Computed values

crystal & space group & system & method & remark & result & observed \\
\hline
RbAmN3H6 & C2/c & - & DFT (r2SCAN) & - & Am-site μ_spin magnitude (incl. SOC) 5.99 μB & - \\
VSr3PO8 & R3m & under an applied pressure of 10 GPa & PET-OMAD-S (machine-learned potential) & - & lowest zone-center optical phonon frequency (negative if imaginary) 48.27 cm-1 & - \\
Zr4C2PS & P-6m2 & - & DFT (r2SCAN) & - & interband ε_2 averaged over 800–2500 nm 21 & - \\
Sn4NbTa & I422 & (110) biaxial strain, ε = +4.5% & HSE12s & - & DOS near E_F (about ±0.2 eV) 0.480 states/eV per atom; strain-induced change in total energy 57.22 meV atom⁻¹; mean in-plane stress σ_∥ (positive = tensile) 8.353 GPa & - \\
Ir3Rh2Ba2B4 & Fmmm & - & DFT (r2SCAN) & - & electric field gradient V_zz at B 0.85 ×10²¹ V/m²; boron electric field gradient (EFG) asymmetry parameter 0.76; magnitude of C_Q(B) 0.833 MHz; frequency of the uppermost B NQR line 0.455 MHz & - \\
GdO2(001) surface & C2/m & outermost layer O, subsurface Gd & DFT (r2SCAN) & - & γ_surf 1.00 J/m2 & - \\
Ir2Ni2V & C2/m & - & DFT (r2SCAN) & - & magnitude of C_Q(Ni) 3.88 MHz; frequency of the uppermost Ni NQR line 1.97 MHz & - \\
Mo2AlTaNb4 & P4/mmm & - & DFT (r2SCAN) & - & DOS near E_F (about ±0.4 eV) 0.745 states/eV per atom & - \\
Mn13Cu11O32 & R3 & - & r2SCAN+U & - & largest atomic magnetic moment 4.19 μB; magnetic polarization J 0.57 T; lowest energy among non-FM spin configurations, referenced to FM -20 meV per magnetic atom & - \\
FeO2 & Pbcn & double counting: fixed, bands: pbesol, kelvin: 600 & PBEsol+DMFT at 600 K with a fixed double counting, paramagnetic & - & band gap of the paramagnetic state from DMFT 0.0 eV; largest long-time local moment (z component, paramagnetic DMFT) 2.14 μB; largest equal-time local moment along one axis in DMFT 2.61 μB & - \\
TaMnN & P4/nmm & - & DFT (PBEsol) & - & largest atomic magnetic moment 1.30 μB; magnetic polarization J 0.30 T; magnitude of the spin polarisation P at the Fermi energy 53 %; lowest energy among non-FM spin configurations, referenced to FM 9 meV per magnetic atom & - \\
C18H34CoN4O14 & P-1 & - & hybrid DFT (HSE06) & - & calculated VBM–CBM gap 4.10 eV & - \\
Sc2Y4C3 & C2/m & - & hybrid DFT (HSE06) & - & lowest zone-center optical phonon frequency (negative if imaginary) 121.5 cm-1 & - \\
AlCo2Fe2 & R-3m & - & DFT (r2SCAN) & - & lowest E_f (antisite pair) 0.35 eV & - \\
MoZrGaO6 & P4_2nm & - & r2SCAN+U & - & shortest Mo–O bond length 1.92 angstrom; shortest Ga–O bond length 1.96 angstrom; shortest Zr–O bond length 2.05 angstrom & - \\
Na2Cd(SO4)2·2H2O & P2_1/c & - & DFT (r2SCAN) & - & upper limit of the phonon spectrum 3399 cm-1; phonon band centre 704 cm-1; Θ_D from the first moment of the phonon DOS 1351 K; maximum phonon gap width Δω_max 1599 cm-1; zero-point energy (ZPE) 131.0 meV atom⁻¹; heat capacity per unit mass at constant volume and 298 K 0.738 kJ/(kg K) & - \\
Fr2NbI2Br4 & I4/mmm & - & r2SCAN+rVV10 & - & ΔH_f -1.42 eV/atom & - \\
alpha-PbO2-type GeO2 & - & - & DFT (PBEsol) & without LO-TO splitting & highest Γ-point phonon frequency 784 cm-1 & GeO2 (rutile-type, P42/mnm): highest zone-centre phonon 873 cm⁻¹ (300 K, micro-Raman spectroscopy) \\
CdS & P3_221 & at the lattice parameters of HgS & HSE06+D3(BJ) & - & calculated min. direct gap 1.750 eV & unstrained CdS (greenockite, P63mc): band gap 2.4 eV \\
Rb3LiCu2F9 & P-3m1 & - & DFT (r2SCAN) & - & electric field gradient V_zz at Li -0.106 ×10²¹ V/m²; lithium electric field gradient (EFG) asymmetry parameter 0.25; magnitude of C_Q(Li) 0.103 MHz; frequency of the uppermost Li NQR line 0.052 MHz; electric field gradient V_zz at Cu -13.4 ×10²¹ V/m²; copper electric field gradient (EFG) asymmetry parameter 0.03 & - \\
Hg2Cd3S2Te3(11-20) surface & R3m & film thickness 6.6 Å & DFT (r2SCAN) & - & average nearest-neighbor distance 2.642 angstrom; slab thickness between the outermost nuclei 5.115 angstrom; shortest nearest-neighbor distance 2.468 angstrom & - \\
Zr9ScO20 & P1 & - & DFT (r2SCAN) & - & magnetic moment 0.03 Bohr magnetons per atom & - \\
AlZn & R-3m & - & DFT (r2SCAN) & - & magnitude of C_Q(Al) 0.883 MHz; frequency of the uppermost Al NQR line 0.265 MHz & - \\
Ge8Te7Se & R3m & arsenic dopant on a germanium site, Wyckoff position 3a (0, 0, 0.5) & r2SCAN+rVV10 with HSE06 band edges & - & E_c − ε(0/+) 0.04 eV & - \\
PdMg3Sc4 & P4/mmm & - & DFT (r2SCAN) & - & average volume of scandium atoms by Bader partitioning 16.3 Å3; average volume of magnesium atoms by Bader partitioning 25.5 Å3; average volume of palladium atoms by Bader partitioning 32.5 Å3 & - \\
Y3InP & Pnma & - & r2SCAN+rVV10 & - & elastic stiffness constant C11 82.3 GPa; elastic stiffness constant C12 50.7 GPa; elastic stiffness constant C13 41.5 GPa; elastic stiffness constant C22 109 GPa; elastic stiffness constant C23 39.2 GPa; elastic stiffness constant C33 130 GPa & - \\
Ta2SrO6 & P4/mmm & (001) biaxial strain, ε = +2% & DFT (PBEsol) & - & onset energy of strong light absorption (abs. coeff. 10/μm) 3.260 eV; reflectivity at 589 nm 18.34 %; real refractive index (589 nm) 2.498; optical extinction coefficient at a wavelength of 589 nm 0.000; real refractive index (193 nm) 0.889; optical extinction coefficient at a wavelength of 193 nm 1.107 & - \\
Sn4AuAg & P4/mmm & - & r2SCAN+SOC & - & ΔH_f 0.05 eV/atom & - \\
Na3Fe3P4O16 & C2/c & - & hybrid DFT (HSE06) & - & calculated VBM–CBM gap 3.76 eV & - \\
I-42d AgAlS2 (103)/I-42d AgInS2 (103) interface & - & - & r2SCAN+rVV10 with dielectric-dependent hybrid r2SCAN band edges & not checked against measurements & valence-band offset (AgAlS2 minus AgInS2) -0.55 eV; conduction-band offset (AgAlS2 minus AgInS2) 1.50 eV & - \\
Ni2Rb2TeO6 & C2/m & - & r2SCAN+U & - & convex hull distance ΔE_hull 0.0 meV atom⁻¹; mass density 5.34 g/cc; energy of formation including the spin-orbit interaction -1.470 eV/atom & - \\
Ga2SbS4 & I4/m & - & PET-OMAD-S (machine-learned potential) & - & lowest zone-center optical phonon frequency (negative if imaginary) -79.28 cm-1 & - \\